rutile GeO₂, Si–Sb complex (SiGe–SbGe); HSE06 hybrid DFT; total magnetic moment in charge state +1 0 μ_B
Pb2SeS in P4/mmm; r2SCAN meta-GGA; calculated energy band gap 0.57 eV; vs experiment: PbS0.5Se0.5 (alloy, Fm-3m): band gap 0.33 eV (300 K)
orthorhombic MnScAlS₄ in Imma, #74, 600 K; r2SCAN meta-GGA; cubic anharmonicity of the forces at classical thermal amplitudes as a percentage of the harmonic term 27; percentage contribution of four-phonon processes to the scattering of heat-carrying phonons 17; wave-like tunneling share of κL in percent 15
tetragonal SrZnPF in P4/nmm, #129, free carriers (electrons); HSE06+SOC; thermopower at 600 K for a doping level of 1e+18 cm⁻³ -470 μV K⁻¹; thermopower at 600 K for a doping level of 1e+19 cm⁻³ -275 μV K⁻¹; thermopower at 600 K for a doping level of 1e+20 cm⁻³ -106 μV K⁻¹
monoclinic PbTi(PO₄)₂ in C2/c, #15; r2SCAN meta-GGA; valence-band separation Ev1 − Ev2 0.05 eV
BaAuSF in Cmme, O on F's site, in the growth that favours it most; r²SCAN with HSE06 band edges; energy of defect formation with the Fermi level at the gap centre 0.42 eV
gypsum (CaSO₄·2H₂O), free carriers (electrons); HSE06+SOC; thermopower at room temperature for a doping level of 1e+18 cm⁻³ -413 μV K⁻¹; thermopower at room temperature for a doping level of 1e+19 cm⁻³ -222 μV K⁻¹; thermopower at room temperature for a doping level of 1e+20 cm⁻³ -73 μV K⁻¹
orthorhombic Y₃MgCu₃ in Cmcm, #63; r2SCAN meta-GGA; density of states at the Fermi level 0.79 per eV per atom
Sr2YPd4Sn3 in P-4m2; r2SCAN meta-GGA; calculated energy band gap 0.00 eV
cubic CuIn₅S₈ in F-43m, #216; r2SCAN meta-GGA; highest polar LO phonon frequency 327 cm⁻¹
C3H3KO3 in P21/c; HSE06 hybrid DFT; ε∞ 2.16; optical refractive index 1.47; refractive index anisotropy (Δn) 0.122; below-gap reflectance 0.036; electronic contribution to the polarizability 8.02 Å³ per formula unit
tetragonal TbCu₂Ge₂ in I4/mmm, #139; r2SCAN meta-GGA; Cu-site Vzz -0.92 ×10²¹ V/m²; asymmetry parameter of the electric field gradient at Cu 0.00; size of the Cu NMR quadrupolar coupling CQ 4.91 MHz; highest ν_NQR(Cu) 2.46 MHz; Ge-site Vzz 5.75 ×10²¹ V/m²; asymmetry parameter of the electric field gradient at Ge 0.00